First-principles data

Calculations on MgO5SnSr2 (space group Cmc21) with r2SCAN yield a highest electromechanical coupling k² in the thickness-shear mode of 10.7 %, a maximum e_31,f of a clamped film of 0.75 C/m2 and a highest piezoelectric harvester figure of merit of 4.5 GPa. Calculations on CoMnSnTi (space group F-43m) with r2SCAN yield a computed band gap including spin-orbit coupling of 0.00 eV. With r2SCAN, we obtain for BaMgO2 (space group P3121) a largest linear electro-optic coefficient of 3.64 pm/V, a largest EO figure of merit n³r of 22.6 pm/V and a largest electro-optic n³r normalised to the permittivity along the field of 1.93 pm/V. Calculations on Rb2CdF2I2 (space group I4/mmm) with SOGGA yield a static dielectric constant of 7.8. With r2SCAN, we obtain for MgMoO6Ti (space group P312) a formation energy from the elements of -2.67 eV per atom. With r2SCAN, we obtain for LaBiRu2O7 (space group Imma) a K/G of 2.31, a speed of sound (longitudinal) of 6.20 km/s, a v_t of 3.25 km/s, a Debye velocity of 3.63 km/s, a Debye temperature (Θ_D) of 462 K and a κ_L,min of 1.3 W/(m·K). Calculations on Mo2NaNpO8 (space group I-4) with HSE06 yield a computed band gap E_g of 1.69 eV. Calculations on AmNa6O6 (space group R-3) with r2SCAN yield an E above hull of 0.0 meV atom⁻¹, an E_coh of 3.86 eV per atom, a density of 4.43 g/cc and a SOC-corrected formation energy of -1.943 eV per atom. With HSEsol, we obtain for AlHSiSr (space group P3m1) a computed band gap E_g of 1.06 eV. In the lab, it shows a band gap of 0.63 eV (powder, optical absorption). Calculations on NiOs2PdSn4Ta4 (space group I-4) with r2SCAN yield a formation energy from the elements of -0.26 eV per atom. Calculations on KRuO3 (space group Pm-3m) with HSE06 yield a computed direct band gap of 1.41 eV. Calculations on the point defect V_{O} in thortveitite-type lutetium pyrosilicate (2c position, (x, y, z) = (0, 0, 0.5), growth chemical potentials minimizing the defect's E_form) with r2SCAN with HSE06 band edges (remark: further charges may be stable) yield an E_form (E_F at midgap) of 0.04 eV. Calculations on F6GaNaRbTl (space group F-43m) with r2SCAN yield a net spin moment of 0.00 μB/atom. Calculations on Cu vacancy in LaCuOS (space group P4/nmm) (in the growth that favours it most) with r2SCAN with HSE06 band edges yield an E_form (E_F at midgap) of -0.76 eV. Calculations on the (100) surface of V2O3 (vanadium sesquioxide) (space group C2/c) (top layer O, then V, from the bulk band edges) with HSE06 yield a surface ionisation energy of 4.99 eV. Calculations on Ag8Hg16In7Se32Tc (space group P1) with r2SCAN+rVV10 yield an atomic volume of 27.9 Å³ per atom. Calculations on CrCu2Se4 (space group I-42m) (calculated at 600 K) with r2SCAN+rVV10 yield a size of cubic forces relative to harmonic forces in per cent for classical thermal motion of 27, a percent 4-phonon contribution to τ⁻¹ of heat-carrying phonons of 19 and a percentage contribution of tunneling to thermal conductivity of 5. Calculations on CaCrO3 (space group Pnma) with r2SCAN+U yield an elastic tensor component C44 of 118 GPa, an elastic tensor component C55 of 111 GPa and an elastic tensor component C66 of 118 GPa. With r2SCAN+rVV10 with HSE06 band edges, we obtain for a Fddd RuGa2 (001)/R-3c Al2O3 (0001) stack a VBM of the film relative to the substrate of 3.96 eV and a CBM of the film relative to the substrate of -3.64 eV. Calculations on C2Hf3 (space group Fddd) with r2SCAN yield an occupation n_5d per Hf atom of 2.9, an occupation n_2p per C atom of 3.3 and a C 2p-band center vs. E_F (occupied states) of -3.38 eV. Calculations on F6MgTa (space group C2/m) with r2SCAN shifted to the HSE06 gap yield a computed absorption onset energy minus bandgap of 0.14 eV, an absorption threshold for vertical transitions at α = 10 μm⁻¹ of 8.70 eV, a coefficient of direct absorption for 589 nm light of 0.00 per μm and a limiting efficiency of a 0.5-micrometre-thick solar cell based on the direct absorption spectrum of 3.1 %. Calculations on B2GaRh5 (space group Immm) with r2SCAN yield an average atomic basin volume of rhodium from Bader analysis of 14.5 Å^3, an average atomic basin volume of gallium from Bader analysis of 12.4 Å^3 and an average atomic basin volume of boron from Bader analysis of 6.3 Å^3. Calculations on Ge2Hf3Ni4Si2 (space group Immm) with r2SCAN yield a formation energy from the elements of -0.75 eV per atom. Calculations on the Pt2Si2Zr(100) surface (space group P4/nmm) (3.9 Å slab) with PBEsol yield a surface formation energy of 1.75 J m-2. Calculations on GaAs0.875P0.125/Ge on Ge(110) with HSE06 with spin–orbit coupling yield a VBM of the first layer relative to the second layer of -0.617 eV, a computed band gap E_g of the first layer of 1.388 eV and a computed band gap E_g of the second layer of 0.716 eV. With r2SCAN, we obtain for BaRhF6 (barium hexafluororhodate(IV)) (space group R-3) a local magnetic moment on Rh of 0.58 Bohr magnetons. With HSE06, we obtain for N10Si7Sr (space group Pc) a computed direct band gap of 5.54 eV and a computed band gap including spin-orbit coupling of 5.32 eV. Calculations on free holes in UO2(SeO3) (uranyl selenite) (space group P21/m) with HSE06 with spin–orbit coupling yield a thermoelectric power (TEP) at 600 K with doping of 1e+18 per cubic centimetre of 732 uV/K, a thermoelectric power (TEP) at 600 K with doping of 1e+19 per cubic centimetre of 534 uV/K, a thermoelectric power (TEP) at 600 K with doping of 1e+20 per cubic centimetre of 337 uV/K and a thermoelectric power (TEP) at 600 K with doping of 1e+21 per cubic centimetre of 151 uV/K. Calculations on HfS3SeTi (space group P3m1) with rVV10 yield a softest optical mode frequency at q = 0 (negative if unstable) of 26.65 cm⁻¹. Calculations on Sc2Al3Si2 (space group C2/m) with r2SCAN yield an elastic tensor component C46 of 2.2 GPa. With PBEsol, we obtain for NaCd2InBr6 (space group R3) a single-crystal elastic constant C33 of 32.97 GPa, a single-crystal elastic constant C44 of 7.34 GPa, an ω_max(Γ) of the simulation cell of 167.2 cm⁻¹, a Hill-averaged Poisson ratio of 0.390, a polycrystalline longitudinal elastic wave velocity v_l of 2.819 km/s and a transverse acoustic velocity v_T in polycrystalline form of 1.198 km/s. With r2SCAN, we obtain for F7PbRb3 (space group Cm) an E above hull of 15 meV atom⁻¹, an E_coh of 3.68 eV per atom, a density of 4.54 g/cc and a SOC-corrected formation energy of -2.636 eV per atom.